We ran r2SCAN on hexagonal W6RuC7 [P6_3/mmc] and found that its volume is 10.3 Å³/atom.
We ran r2SCAN+rVV10 on Rb5AuPoO2 [P4/mmm] and found that its volume is 33.7 Å³/atom.
We ran r2SCAN on hexagonal LaZnAl [P-6m2] and found that its volume is 24.0 Å³/atom.
As measured, C24H12 (P21/c) has a volume of 9.92 Å³/atom (diffraction). We ran r2SCAN+rVV10 on C24H12 [P21/c] and found that its volume is 9.4 Å³/atom.
When eta-Cu2In [P63/mmc] is calculated with PET-OMAD-S (machine-learned potential), the volume is 14.7 Å³/atom.
When CeNiIn [P-62m] is calculated with r2SCAN, the volume is 21.1 Å³/atom.
In experiments on C20H24 (R-3), the volume is 9.35 Å³/atom (90 K, diffraction). When C20H24 [R-3] is calculated with r2SCAN+rVV10, the volume is 8.7 Å³/atom.
When TiRu6Si5 [Cmmm] (-1% uniaxial strain along [010]) is calculated with MACE-MPA-0 (machine-learned potential), the volume is 12.8 Å³/atom.
When CdSn2ZnO4 [Imm2] is calculated with HSE06+D3, the volume is 17.0 Å³/atom.
When orthorhombic Ba2Cu2As3 [Cmcm] is calculated with r2SCAN+rVV10, the volume is 24.8 Å³/atom.
When tetragonal Dy11In6Si4 [I4/mmm] is calculated with r2SCAN, the volume is 25.2 Å³/atom.
We ran SG4 on tetragonal CoAl2 [P4/mmm] and found that its volume is 14.6 Å³/atom.